DFT results

| Compound | Symmetry | Case | Theory | Cell volume per atom [A^3/atom] | measured |
|---|---|---|---|---|---|
| BiLiO<sub>2</sub> | Pmn2<sub>1</sub> | - | DFT (r2SCAN) | 14.6 | BiLiO2 (Ibam): volume = 14.51 Å³/atom (diffraction) |
| Cs2SrGe4 | R3 | - | hybrid DFT (HSE06) | 34.5 | - |
| BeRu | Pm-3m | - | DFT-PBE | 10.8 | - |
| SbS<sub>3</sub>F<sub>5</sub> | C2 | - | DFT (r2SCAN) | 20.7 | - |
| CuZn | P4/nmm | - | DFT (r2SCAN) | 12.5 | CuZn (Pm-3m): volume = 12.77 Å³/atom (diffraction) |
| LaBiB<sub>2</sub>O<sub>6</sub> | Pc | - | DFT-PBE | 12.7 | - |
| ZnCdAgHo | F-43m | - | DFT (r2SCAN) | 19.7 | - |
| ZrHfC2 | P-6m2 | - | AM05 | 14.8 | - |
| Sn<sub>3</sub>SiGe<sub>5</sub>C<sub>9</sub> | P31m | - | SevenNet-0 (machine-learned potential) | 13.5 | - |
| Heusler ZrCu2Al | Fm-3m | - | MACE-MPA-0 (machine-learned potential) | 15.2 | - |
| antifluorite sodium sulphide | - | -3% equibiaxial strain in (110) | DFT (LDA) | 21.0 | unstrained Na2S (Fm-3m): volume = 23.39 Å³/atom (diffraction) |
| Rh2Si3Te3 | R-3 | - | r²SCAN+rVV10 | 21.3 | - |
| Tl6TeO12 | R-3 | - | DFT (r2SCAN) | 13.6 | volume = 13.32 Å³/atom (diffraction) |
| ferrous oxide | C2/m | - | r²SCAN+U | 10.3 | FeO (R-3m): volume = 10.04 Å³/atom (12 K, diffraction) |
| YHCl | P4/nmm | - | r²SCAN+rVV10 | 16.8 | - |
| NbSiAs | P4/nmm | -3.6% equibiaxial strain in (001) | DFT (r2SCAN) | 15.4 | unstrained NbSiAs (P4/nmm): volume = 16.04 Å³/atom (diffraction) |